Calculated properties

Q: What does HSE06 give for Ba4ErRu3O12 (Cm) (remark: 4f levels left out)?
A: The computed band-gap energy is 1.61 eV.

Task: estimate the r2SCAN result for Fe6PdPt5 (Immm).
Answer: elastic stiffness C44 104 GPa, elastic stiffness C55 143 GPa and elastic stiffness C66 102 GPa

Task: estimate the PBEsol result for Mn2Fe2Pd3 (No. 44) (+2.25% shear strain between [100] and [010]) (remark: doubtful).
Answer: nearest-neighbor distance averaged over all atoms 2.489 Å, minimum first-shell coordination distance d_min of Mn 2.373 Å and longest Mn bond length in the first coordination shell 2.977 Å

Task: estimate the r2SCAN result for Ba2ScGeO6 (No. 225).
Answer: 5p-projected electron count per Ba site in the occupied bands 5.9, EF-referenced center of mass of the occupied Ba 5p partial DOS -10.00 eV, 3d-projected electron count per Sc site in the occupied bands 1.3, EF-referenced center of mass of the occupied Sc 3d partial DOS -2.37 eV, 4s-projected electron count per Ge site in the occupied bands 0.6 and EF-referenced center of mass of the occupied Ge 4s partial DOS -6.92 eV

Q: What does r2SCAN+rVV10 shifted to the HSE06 gap give for C16H8S3 (Pmn21)?
A: The long-wavelength refractive index is 2.11, the ε∞ is 4.46, the refractive index n (λ = 589 nm) is 2.27, the optical birefringence (λ → ∞) is 0.716, the Δn at 589 nm is 0.927 and the Abbe number is 7.7.

Q: What does r2SCAN give for Cs2AgF4 (No. 64)?
A: The Curie temperature is 16 K, the mean-field estimate of the ordering temperature is 82 K, the Weiss temperature θW is 82 K and the magnon band width is 104 meV.
Measurements on Cs2AgF4 (Cmce) find a Curie temperature of 15 K (roughly, by SQUID magnetometry, on a powder) and a Curie-Weiss temperature of 30 K (from the paramagnetic susceptibility).

Task: estimate the r2SCAN with spin–orbit coupling result for Li3PaBr8 (No. 166).
Answer: spin splitting of the valence band 0.00 meV, VB spin-splitting coefficient α 0.00 eV Å, SOC-induced conduction-band spin splitting 0.00 meV and linear spin-splitting coefficient of the conduction band 0.00 eV Å

Q: What does r2SCAN give for alpha-lithia?
A: The highest lattice vibrational frequency is 745 cm^-1, the highest zone-centre LO frequency is 734 cm^-1, the average phonon frequency is 445 cm^-1, the θD (from mean phonon frequency) is 854 K, the largest phonon band gap is 0 cm^-1 and the ZPE is 82.8 meV per atom.